BeCuTl2F6 (P-1, triclinic) by r2SCAN => largest local moment 0.78 μ_B, volume magnetization μ0M 0.07 T, E(lowest non-FM order) − E(FM) 0.0 meV per magnetic atom
CaSO4 (I41/amd, tetragonal) by r2SCAN => calculated bandgap 6.79 eV
CsAs4O6I (P6/mmm, hexagonal) by r2SCAN with spin-orbit coupling => r²SCAN spin-splitting energy ΔE at the VBM 0.000 meV, r2SCAN-calculated Rashba SOC parameter α of the VB edge 0.00 eV Å, CB-edge spin splitting Δc from r2SCAN 0.000 meV, Rashba parameter at the conduction band minimum (r2SCAN) 0.00 eV Å
ordered Mg0.5Zn0.5O (Cm, monoclinic) by HSE06@PBE => calculated direct gap Eg,dir 3.728 eV; vs expt.: Mg0.5Zn0.5O (alloy, P63mc): band gap = 4.5 eV (film)
Te2O3F2 (Pmn21, orthorhombic) by G0W0 with spin-orbit coupling => calculated bandgap 5.79 eV
HfUC2 (R-3m, rhombohedral) by r2SCAN => formation energy from the elements -0.66 eV per atom
B11 TiAu (P4/nmm) by SCAN => DOS near EF (about ±0.2 eV) 0.504 states/eV per atom, mean carrier speed at the Fermi energy 4.155 10⁵ m/s
open-framework Si (Si24), neutral interstitial Li atom, 36-atom host supercell by PBE => calculated largest energy gap near the Fermi level 0.449 eV, calculated gap between the highest occupied and lowest unoccupied levels 0.000 eV; vs expt.: undoped Si (orthorhombic o-Si24 (CAS zeolite type), Cmcm): band gap = 1.3 eV (quasidirect, approximate)
magnesium-doped GaAs with a dopant concentration of 10^18.1 cm⁻³, annealed at 500 °C after growth at 1000 °C, an anion share of 0 and a hydrogen partial pressure of 10^−2 bar by VASP (PBEsol) => log10 hole carrier concentration (cm-3) 18.31, log10 of the compensating charge concentration in cm⁻³ 14.02, chemical-potential supersaturation -0.574 eV
Na3LaBi2 (I-42d) by r2SCAN+rVV10 => net magnetic moment μ 0.00 Bohr magnetons per atom
FeAg2NaF6 (Fm-3m, cubic) by r2SCAN+U => V/N 13.3 Å³ per atom
TiSb2 (I4/mcm, tetragonal) by r2SCAN => crystal density 7.44 g/cm^3, energy of cohesion 3.68 eV per atom, total DOS at the Fermi energy 0.18 per eV per atom
CoF3 (Ibam, orthorhombic) by r2SCANh => net magnetic moment μ 0.00 Bohr magnetons per atom
rutile SnO2 (P42/mnm, tetragonal), ε_biax = -1.2% in the (110) plane by HSEsol => calculated direct gap Eg,dir 2.929 eV; vs expt.: unstrained SnO2 (P42/mnm): band gap = 3.6 eV (300 K, optical)
Be2BrF3 (P21, monoclinic) by r2SCAN, with polar phonons by Feynman's polaron => Fröhlich polaron mass for electrons 0.704 m_e
Be2ScP2 (P-3m1, trigonal) by r2SCAN => electrical resistivity of a square nanowire 8 nm wide at 300 K (r2SCAN) 25.1 μΩ cm
Ta (Im-3m), +1% biaxial strain in the (001) plane, other dimensions held by r2SCAN => ρ(300 K) 15.7 μΩ cm; vs expt.: unstrained Ta (Im-3m): resistivity = 12.5 μΩ cm
fluorite-type Ga2Pt (Fm-3m, cubic), -3% biaxial strain in (110), no Poisson relaxation by LDA => calculated bandgap 0.00 eV; vs expt.: unstrained Ga2Pt (CaF2 type, Fm-3m): band gap = 0 eV (a metal, no gap)
Al2AsP (P-4m2), 3 + 3 superlattice by PBEsol => V/N 21.7 Å³ per atom
ordered PbS0.25Se0.25Te0.5 (Pmm2, orthorhombic), +1.6% biaxial strain in (010), no Poisson relaxation by mBJ+SOC => hole conductivity effective mass (directional harmonic mean) 0.116 m_e
Sb8Te9 (R-3m, rhombohedral) by r2SCAN+rVV10 => formation energy from the elements -0.12 eV per atom
BN (F-43m), +2.4% uniaxial strain along [001] by HSE06@PBE => calculated direct gap Eg,dir 10.39 eV; vs expt.: BN (hexagonal (layered), P63/mmc): smallest direct gap = 6.42 eV (film, 300 K, photocurrent excitation spectroscopy)
PbTh2 (I4/mcm, tetragonal), wavelength: 633, thickness: 10 by r2SCAN, for the best-conducting or the mean polarisation => lowest plasmon energy (best-conducting or mean polarization) 12.75 eV
RuMoV2P4 (Fmm2, orthorhombic) by r2SCAN => crystal density 6.43 g/cm^3, energy of cohesion 5.07 eV per atom, total DOS at the Fermi energy 0.543 per eV per atom